Calculated properties

monoclinic Ba2Ru2P2N (C2/m, #12) was studied in DFT-r2SCAN (remark: metallic, and in good metals electrons carry most of the heat), where its bulk over shear modulus equals 1.84, its longitudinal sound speed equals 4.76 km/s, its transverse sound speed equals 2.67 km/s, its mean sound speed equals 2.97 km/s, its Debye temperature equals 323 K and its minimum lattice thermal conductivity equals 0.75 W/(m K).
Within DFT-r2SCAN, rhombohedral SrPt4Ga2Al (R-3m, #166) (remark: metallic, and in good metals electrons carry most of the heat) is found to have a bulk over shear modulus of 2.65, a longitudinal sound speed of 3.73 km/s, a transverse sound speed of 1.87 km/s, a mean sound speed of 2.10 km/s, a Debye temperature of 237 K and a minimum lattice thermal conductivity of 0.60 W/(m K).
tetragonal Sr2ScRh4Sb3 (P-4m2, #115) was studied in DFT-r2SCAN (remark: metallic, and in good metals electrons carry most of the heat), where its bulk over shear modulus equals 2.82, its longitudinal sound speed equals 4.47 km/s, its transverse sound speed equals 2.20 km/s, its mean sound speed equals 2.47 km/s, its Debye temperature equals 263 K and its minimum lattice thermal conductivity equals 0.63 W/(m K).
Within r2SCAN+U, spinel zinc iron oxide (Fd-3m, #227) is found to have a bulk over shear modulus of 2.45, a longitudinal sound speed of 7.32 km/s, a transverse sound speed of 3.76 km/s, a mean sound speed of 4.21 km/s, a Debye temperature of 568 K and a minimum lattice thermal conductivity of 1.7 W/(m K). Experimentally, it has a longitudinal speed of sound of 6.918 km/s (single crystal, Hill average of ultrasonic elastic constants of Watanabe et al.), a transverse speed of sound of 3.425 km/s (single crystal, Hill average of ultrasonic elastic constants of Watanabe et al.), a mean speed of sound of 3.845 km/s (single crystal, Hill average of ultrasonic elastic constants of Watanabe et al.) and a Debye temperature of 518.8 K (single crystal, from elastic constants, from ultrasonic elastic constants of Watanabe et al.).